Benchmark for zinc-blende ZnTe

TO phonon: calculated: vdW-DF3-opt2 175 cm⁻¹; SCAN 178 cm⁻¹; PBE0 175 cm⁻¹; vdW-DF2 148 cm⁻¹; AM05 177 cm⁻¹; DFT (PBE) 168 cm⁻¹; revTPSS 173 cm⁻¹; DFT (PBEsol) 181 cm⁻¹; hybrid DFT (HSE06) 174 cm⁻¹; DFT-LDA 188 cm⁻¹; optB88-vdW 170 cm⁻¹; DFT (r2SCAN) 176 cm⁻¹; BLYP 152 cm⁻¹; optB86b-vdW 175 cm⁻¹ | measured: 181 cm⁻¹ (zinc-blende, 80 K, Raman scattering); 177 cm⁻¹ (300 K); 180 cm⁻¹ (zincblende, infrared absorption); 174 cm⁻¹ (zincblende, polycrystal, Raman)
Electronic dielectric constant: calculated: r²SCAN+rVV10 7.76; revPBE+D3 8.63; DFT (r2SCAN) 7.84; r²SCAN+rVV10 shifted to the HSE06 gap 7.44; PBE0 7.27; DFT (PBE) 9.06; DFT-LDA 9.15; DFT (PBEsol) 9.07; r²SCAN and r²SCAN+rVV10 7.83; HSE06+D3 7.32; HSE06 with independent particles, by independent particles on HSE06's bands 6.98; hybrid DFT (HSE06) 7.33; PBE+D2 8.902; r²SCAN+rVV10 with independent particles and G0W0's gap, on the r²SCAN+rVV10 structure 7.08 | measured: 7.3 (optical dielectric constant); 7.28 (sphalerite); 7.4
Lattice constant a: calculated: LAK 6.223 Å; B3LYP 6.25 Å; DFT (PBE) 6.18 Å; MS2 6.07 Å; r²SCAN+D4 6.089 Å; PBE0 6.143 Å; rev-vdW-DF2 6.139 Å; optB86b-vdW 6.13 Å; DFT-LDA 5.996 Å; DFT (r2SCAN) 6.114 Å; RPBE 6.266 Å; r²SCANh 6.116 Å; DFT (PBEsol) 6.068 Å; hybrid DFT (HSE06) 6.145 Å | measured: 6.101 Å (zincblende, 298 K); 6.08 Å (zincblende (B3)); 6.082 Å (zincblende, 298 K)
Entropy at 300 K: calculated: PET-OMAD-S (machine-learned potential) 81.62 J/(K mol ZnTe); DFT (PBEsol) 81.78 J/(K mol ZnTe); DFT (PBE) 84.06 J/(K mol ZnTe); DFT-LDA 80.02 J/(K mol ZnTe) | measured: 78.2 J/(mol K) (standard entropy, 298 K)
C11: calculated: DFT-LDA 78.27 GPa; DFT (PBEsol) 72.13 GPa; PBE0 69.6 GPa; MACE-MPA-0 (machine-learned potential) 62.66 GPa; r²SCAN+rVV10 and r²SCAN 73.7 GPa; hybrid DFT (HSE06) 68.6 GPa; optB86b-vdW 65.6 GPa; DFT (r2SCAN) 71.9 GPa; DFT (PBE) 63.19 GPa; B3LYP 62.6 GPa; revPBE+D3(BJ) 69.61 GPa; WC 72.15 GPa; vdW-DF2 51.2 GPa; Stillinger-Weber (force field) 72.97 GPa | measured: 71.3 GPa (cubic); 71.1 GPa (B3, single crystal, 295 K); 71.34 GPa (cubic, single crystal, 298 K)
Longitudinal speed of sound: calculated: MACE-MPA-0 (machine-learned potential) 3.702 km/s; r²SCAN+rVV10 3.88 km/s; DFT-LDA 3.915 km/s; PBE+D3(BJ) 3.653 km/s; r²SCAN+D4 3.785 km/s; r²SCAN+D3 3.88 km/s; DFT (r2SCAN) 3.86 km/s; DFT (PBE) 3.683 km/s; DFT (PBEsol) 3.814 km/s; RPBE 3.56 km/s; vdW-DF3-opt2 3.71 km/s; WC 3.808 km/s; OFR2 3.76 km/s; revPBE+D3 3.73 km/s | measured: 3.8 km/s (298 K)
Young's modulus: calculated: DFT (PBE) 57.47 GPa; SCAN 64.8 GPa; DFT (PBEsol) 62.75 GPa; r²SCANh 65.5 GPa; hybrid DFT (HSE06) 62.2 GPa; optB88-vdW 56.1 GPa; PBEsol+D3(BJ)+SOC 64.21 GPa; PBE0 63 GPa; DFT (r2SCAN) 65 GPa; PET-OMat-S (machine-learned potential) 48.59 GPa; MACE-MPA-0 (machine-learned potential) 53.57 GPa; revPBE+D3(BJ) 58.25 GPa; r²SCAN+D4 60.29 GPa; PBEsol+U 63.13 GPa | measured: 61.1 GPa; 61 GPa (literature aggregate value); 64 GPa (zincblende, isotropic polycrystal average)
Melting point: calculated: DFT (r2SCAN) 1429 K | measured: 1300 °C, or 1573 K (congruent melting point); 1295 °C, or 1568 K (maximum melting point); 1563 K
Heat capacity at 300 K: calculated: DFT (PBE) 48.7 J/(K mol ZnTe); PET-OMAD-S (machine-learned potential) 48.36 J/(K mol ZnTe); r²SCAN+rVV10 48.4 J/(K mol ZnTe); DFT-LDA 48.22 J/(K mol ZnTe); DFT (PBEsol) 48.36 J/(K mol ZnTe) | measured: 51 J/(mol K) (heat capacity, sphalerite, 298 K); 49.48 J/(mol K) (heat capacity, 298 K, from fit to measured heat capacities, calorimetry); 49.7 J/(mol K) (heat capacity, zincblende, 298 K); 11.876 cal/(mol K) (heat capacity, 298 K)
Grüneisen parameter at 300 K: calculated: r²SCAN+rVV10 0.9; PET-OMAD-S (machine-learned potential) 0.863; DFT (PBE) 0.966; DFT-LDA 0.867; DFT (PBEsol) 0.859 | measured: 0.07 (zincblende, low-temperature limit, from thermal expansion)